{"formula": "Y2Ge2O7 (Er2Ge2O7 type, P41212, Z = 4, X-ray powder diffraction)", "source": "experimental", "cell volume [Å³]": 573}
{"formula": "LuFeO3 (P63cm, Z = 6)", "source": "experimental", "cell volume [Å³]": 360.6}
{"formula": "UPbSe2O8 (Pmc21, Z = 4, 293 K, diffraction)", "source": "experimental", "cell volume [Å³]": 780.1}
{"formula": "CdMo6Se8 (Chevrel phase, rhombohedral, R-3, Z = 3, hexagonal axes)", "source": "experimental", "cell volume [Å³]": 923.1}
{"formula": "LaB4 (tetragonal, P4/mbm, Z = 4)", "source": "experimental", "cell volume [Å³]": 224}
{"formula": "V4As3 (C2/m, Z = 4, diffraction)", "source": "experimental", "cell volume [Å³]": 422.6}
{"formula": "TmZn (CsCl type, Pm-3m, 2 atoms per cell, 298 K)", "source": "experimental", "cell volume [Å³]": 43.47}
{"formula": "KCrS2 (F5_1 type, R-3m, hexagonal axes, Z = 3)", "source": "experimental", "cell volume [Å³]": 240.6}